Calculated properties

crystal & space group & system & measured & functional & calculated band gap [eV] \\
\hline
Li3Se6Sn2U & #12 & - & - & HSE06 & 1.07 \\
Ag2GeS3 & Cmc21 & - & band gap 1.98 eV (optical absorption edge) & rev-vdW-DF2 & 0.34 \\
(100)-oriented Au2Pd5Sb surface & #139 & 8.2 Å thick film & - & HSE06 & 0.00 \\
C15H10CdO6 & #13 & - & - & HSE06 & 3.31 \\
Ba3CaRu2O9 & P63/mmc & - & - & HSE06 & 2.74 \\
BiCl4N3S4 & #2 & - & - & HSE06 & 2.97 \\
Mg3TiRh4 & P4/mmm & - & - & r²SCAN & 0.00 \\
PuCl4 (plutonium(IV) chloride) & #13 & - & - & HSE06 & 2.36 \\